DFT results

rhombohedral MnMgBi2O6 (R3, no. 146) | Boltzmann equation in r²SCAN+U (remark: without scattering by spins) | lattice thermal conductivity anisotropy κ_max/κ_min at 300 K (r2SCAN+U, BTE) 1.01 | lattice thermal conductivity along the least conductive direction at 300 K (BTE, r2SCAN+U) 3.76 W/mK | average lattice thermal conductivity at 300 K from the Boltzmann transport equation with r2SCAN+U 3.78 W/mK | average lattice thermal conductivity at 300 K for a grain size of 50 nm (r2SCAN+U) 2.1 W/mK
monoclinic Hg3CuO4 (P21/c, no. 14) | Boltzmann equation in r²SCAN+U (remark: without scattering by spins) | lattice thermal conductivity anisotropy κ_max/κ_min at 300 K (r2SCAN+U, BTE) 1.60 | lattice thermal conductivity along the least conductive direction at 300 K (BTE, r2SCAN+U) 2.04 W/mK | r2SCAN+U direction-averaged lattice thermal conductivity κL at 300 K 2.61 W/mK
mcconnellite (cuprous chromite) | Boltzmann equation in r²SCAN+U (remark: without scattering by spins) | lattice thermal conductivity anisotropy κ_max/κ_min at 300 K (r2SCAN+U, BTE) 1.18 | lattice thermal conductivity along the least conductive direction at 300 K (BTE, r2SCAN+U) 62.26 W/mK | r2SCAN+U direction-averaged lattice thermal conductivity κL at 300 K 65.96 W/mK [observed: thermal conductivity = 5.5 W/(m K) (polycrystal, 300 K)]
triclinic Fe2GeO5 (P-1, no. 2) | Boltzmann equation in r²SCAN+U (remark: without scattering by spins) | lattice thermal conductivity anisotropy κ_max/κ_min at 300 K (r2SCAN+U, BTE) 1.38 | lattice thermal conductivity along the least conductive direction at 300 K (BTE, r2SCAN+U) 7.22 W/mK | average lattice thermal conductivity at 300 K from the Boltzmann transport equation with r2SCAN+U 8.30 W/mK | average lattice thermal conductivity at 300 K for a grain size of 50 nm (r2SCAN+U) 3.8 W/mK